r2SCAN+rVV10 gives triclinic GaNbS5W (#1) (no spin) an average volume per atom of 19.4 A^3/atom.
MEAM (force field) predicts that hcp Mg (#194) has an average volume per atom of 23.2 A^3/atom. In the lab, it shows a volume of 23.79 Å³/atom (diffraction).
SevenNet-0 (machine-learned potential) gives triclinic Cs3H4KO4 (#1) an average volume per atom of 18.3 A^3/atom.
HSE06+D3 gives Zn2Al2Se5 (P-3m1) an average volume per atom of 22.4 A^3/atom.
r2SCAN+U gives CoGa2O5 (P-1) an average volume per atom of 9.9 A^3/atom.
r2SCAN meta-GGA predicts that rhombohedral CsF6Tl2Y (#148) has an average volume per atom of 22.3 A^3/atom.
DFT-LDA gives tetragonal In2LiNaSe4 (#82) an average volume per atom of 27.1 A^3/atom.
DFT (PBEsol) gives monoclinic Se8Sn2TiW (#12) an average volume per atom of 24.6 A^3/atom.
r2SCAN+rVV10 gives CsGeBrF2 (P21/m) an average volume per atom of 27.1 A^3/atom.
r2SCAN meta-GGA gives orthorhombic GeNa4SnZn2 (#38) an average volume per atom of 24.7 A^3/atom.
mBEEF gives tetragonal InLuOY2 (#123) an average volume per atom of 21.4 A^3/atom.
r2SCAN+rVV10 gives trigonal AgBr6IrK2 (#164) an average volume per atom of 30.8 A^3/atom.
r2SCAN meta-GGA gives Ta4WC5 (C2/m) an average volume per atom of 11.0 A^3/atom.
r2SCAN+rVV10 gives LiAgSn2Cl6 (R3) an average volume per atom of 26.0 A^3/atom.
revM06 predicts that tetragonal AgO4PZn (#82) (+0.8% biaxial strain in the (001) plane) has an average volume per atom of 14.3 A^3/atom. Experimentally, unstrained AgO4PZn (P21/c) has a volume of 14.08 Å³/atom (296 K, diffraction).
HSE06 hybrid DFT gives tetragonal BPSi2 (#122) an average volume per atom of 15.1 A^3/atom.
r2SCAN+rVV10 predicts that Ba2MgUSe5 (Cmc21) has an average volume per atom of 29.6 A^3/atom.
r2SCAN meta-GGA predicts that half-Heusler FeSbV (no spin) has an average volume per atom of 15.9 A^3/atom.
r2SCAN+rVV10 gives triclinic AuCl6InNa2 (#1) an average volume per atom of 25.0 A^3/atom.
MACE-MPA-0 (machine-learned potential) predicts that orthorhombic Al2Mg5Ti (#21) has an average volume per atom of 19.9 A^3/atom.
r2SCAN+rVV10 predicts that Cs2SrGeBr6 (Fm-3m) has an average volume per atom of 37.4 A^3/atom.
r2SCAN meta-GGA predicts that monoclinic Ge2O12Y5 (#12) has an average volume per atom of 12.7 A^3/atom.
r2SCAN+rVV10 gives trigonal Cr2Se5W (#147) an average volume per atom of 20.7 A^3/atom.
PET-OMAD-S (machine-learned potential) gives tetragonal KN3 an average volume per atom of 16.2 A^3/atom. Experiment gives it a volume of 16.62 Å³/atom (diffraction).
r2SCAN meta-GGA predicts that BaCa2LaAu4 (R-3m) has an average volume per atom of 27.2 A^3/atom.
r2SCAN+rVV10 gives trigonal Ag2AuBiSn (#156) an average volume per atom of 23.9 A^3/atom.
DFT (PBEsol) gives tetragonal Cd3SSe2 (#119) an average volume per atom of 26.9 A^3/atom.
HSE06 hybrid DFT predicts that tetragonal Au2Ga2HfIr2Ti (#115) has an average volume per atom of 16.0 A^3/atom.
PBE0 gives L21 Pd2SnZr an average volume per atom of 17.8 A^3/atom.
HSE06 hybrid DFT gives orthorhombic Ge2MgO5 (#63) an average volume per atom of 10.5 A^3/atom.
r2SCAN meta-GGA predicts that Y3ScAl8 (R3m) has an average volume per atom of 19.7 A^3/atom.
GFN1-xTB (tight binding) predicts that orthorhombic O2Ti (#33) (-1% uniaxial strain along [010]) has an average volume per atom of 21.2 A^3/atom. In the lab, unstrained O2Ti (P42/mnm) shows a volume of 10.39 Å³/atom (diffraction).